First-principles data

Within GGA-PBEsol, monoclinic MnTa2Se4 (#12) is found to have an average volume per atom of 19 Å³/atom.
Within r²SCAN, orthorhombic YSc2Mg (#71) is found to have an average volume per atom of 26 Å³/atom.
Within r2SCAN+rVV10, monoclinic RbKRuBr6 (#5) is found to have an average volume per atom of 37 Å³/atom.
Within r²SCAN, orthorhombic RbNa8Ga3P6 (#62) is found to have an average volume per atom of 24 Å³/atom. In the lab, it shows a volume of 23.76 Å³/atom (200 K, diffraction).
Cu2CdSiSe3Te (Cm) was studied in PBEsol+U, where its average volume per atom equals 23 Å³/atom.
Within rev-vdW-DF2, rock-salt PbSe (Fm-3m) is found to have an average volume per atom of 29 Å³/atom. In experiments on it, the volume is 28.45 Å³/atom (120 K, diffraction).
Within GGA-PBEsol, tetragonal MgP2 (#98) is found to have an average volume per atom of 21 Å³/atom.
Within r2SCAN+rVV10, trigonal SnNb2S6 (#164) is found to have an average volume per atom of 21 Å³/atom.
Within r²SCAN, trigonal Cu2Si3 (#164) is found to have an average volume per atom of 15 Å³/atom.
rhombohedral La2Pd15Au2 (#166) was studied in r²SCAN, where its average volume per atom equals 17 Å³/atom.
orthorhombic PbSc2Se4 (#62) was studied in HSE06, where its average volume per atom equals 25 Å³/atom.
Within r²SCAN, rhombohedral K2NpW3O12 (#166) is found to have an average volume per atom of 16 Å³/atom.
Within r²SCAN, cubic Fe3O4 is found to have an average volume per atom of 10 Å³/atom. Experiment gives it a volume of 10.58 Å³/atom (diffraction).
orthorhombic Ru2ZnSi (#63) was studied in r²SCAN, where its average volume per atom equals 13 Å³/atom.
Within r2SCAN+SOC, tetragonal SrWS4 (#88) is found to have an average volume per atom of 26 Å³/atom.
Within r²SCAN, tetragonal ZnRuTeO6 (#102) is found to have an average volume per atom of 11 Å³/atom.